{"formula": "RbMgNpTe3", "sg": "Cmcm, #63", "xc": "r2SCAN+rVV10", "formation energy from the elements [eV/atom]": -1.29}
{"formula": "Y2FeC4", "sg": "Ibam, #72", "xc": "r2SCAN", "elongation of the Wulff shape": 1.44, "equilibrium morphology flatness": 1.28, "relative area of the most exposed facet family in the Wulff construction [%]": 38, "area-averaged γ of the equilibrium crystal shape (ECS) [J/m2]": 1.341, "E_f of a 5 nm nanoparticle [eV/atom]": -0.200, "degree of sphericity of the equilibrium crystal habit": 0.87}
{"formula": "CeAuSn", "sg": "P63mc, #186", "xc": "r2SCAN", "modulus of rigidity [GPa]": 42.3, "Young modulus [GPa]": 107, "Poisson's ratio ν": 0.27, "ρ [g/cc]": 9.92, "bulk modulus −V(∂P/∂V) [GPa]": 73.5, "universal anisotropy index (5G_V/GR + KV/KR − 6)": 0.39}
{"formula": "R8 Ge", "sg": "R-3", "xc": "r2SCAN", "modulus of rigidity [GPa]": 54, "Young modulus [GPa]": 127, "measured": "Ge (Fd-3m): shear modulus = 52 GPa (300 K), Young's modulus = 132 GPa"}
{"formula": "ErFe2Si2", "sg": "I4/mmm", "case": "(101) surface, ending in half a plane of Er over Fe", "xc": "r2SCAN", "remark": "4f moments left out", "local moment on the iron atoms nearest the surface [μB]": 2.46}
{"formula": "CuMgInTe3", "sg": "Cm, #8", "xc": "r2SCAN + SOC", "remark": "The undoped crystal's own electrons and holes change the coefficient by 10 μV/K or more up to 10¹⁸ per cm³ at 900 K, and the second set's often at heavier doping and lower temperature too. Those values hang on the gap, and on giving electrons and holes the same relaxation time. r2SCAN usually makes a gap too narrow. HSE06 gives these bands a gap of 1.24 eV", "ratio of electrical conductivity to relaxation time at 600 K without doping [×10¹⁸ per Ω m s]": 0.0019, "ratio of electrical conductivity to relaxation time at 900 K without doping [×10¹⁸ per Ω m s]": 0.048}
{"formula": "Hg3VTe2F6", "sg": "C2/m", "xc": "r2SCAN+U", "net spin moment [μB/atom]": 0.08}
{"formula": "Pd3PtAg3", "sg": "R-3, #148", "xc": "r2SCAN", "ε′(633 nm)": -8.9, "absorptive part ε2 of the complex permittivity for 633 nm light": 20}
{"formula": "ZrAuZn", "sg": "P-62m, #189", "xc": "r2SCAN", "Zr 4d PDOS per atom integrated over occupied states": 3.3, "band center ε_4d − EF of occupied Zr states [eV]": -2.32, "Au 5d PDOS per atom integrated over occupied states": 9.5, "band center ε_5d − EF of occupied Au states [eV]": -5.56, "Zn 3d PDOS per atom integrated over occupied states": 10, "band center ε_3d − EF of occupied Zn states [eV]": -7.40}
{"formula": "double perovskite lanthanum magnesium titanate", "case": "substitutional N on the O site, 4e site (0.26, 0.71, 0.04)", "xc": "r2SCAN with HSE06 band edges", "remark": "further charges may be stable", "charge-state transition level (3+/2+) referenced to the VBM [eV]": 1.25, "charge-state transition level (3+/2+) under the CBM [eV]": 3.69, "charge-state transition level (2+/0) referenced to the VBM [eV]": 1.45, "charge-state transition level (2+/0) under the CBM [eV]": 3.49, "charge-state transition level (0/−) referenced to the VBM [eV]": 1.80, "charge-state transition level (0/−) under the CBM [eV]": 3.14}
{"formula": "Ca4As2S", "sg": "I-42d, #122", "xc": "r2SCAN shifted to the HSE06 gap", "ordinary refractive index at 589 nm": 3.00, "refractive index n in the crystallographic c direction at λ = 589 nm": 3.09}
{"formula": "ZnSnPAs", "sg": "I212121", "xc": "PBEsol", "lowest Γ-point phonon frequency excluding acoustic modes (imaginary reported as negative) [cm-1]": 68.29, "mean phonon thermal conductivity κph at a temperature of 300 K [W m-1 K-1]": 21.58, "mean κ_lat of the monoisotopic crystal at room temperature [W m-1 K-1]": 22.32, "measured": "ZnSnPAs (alloy, I-42d): thermal conductivity = 2.3 W/(m K) (300 K, flash thermal diffusivity)"}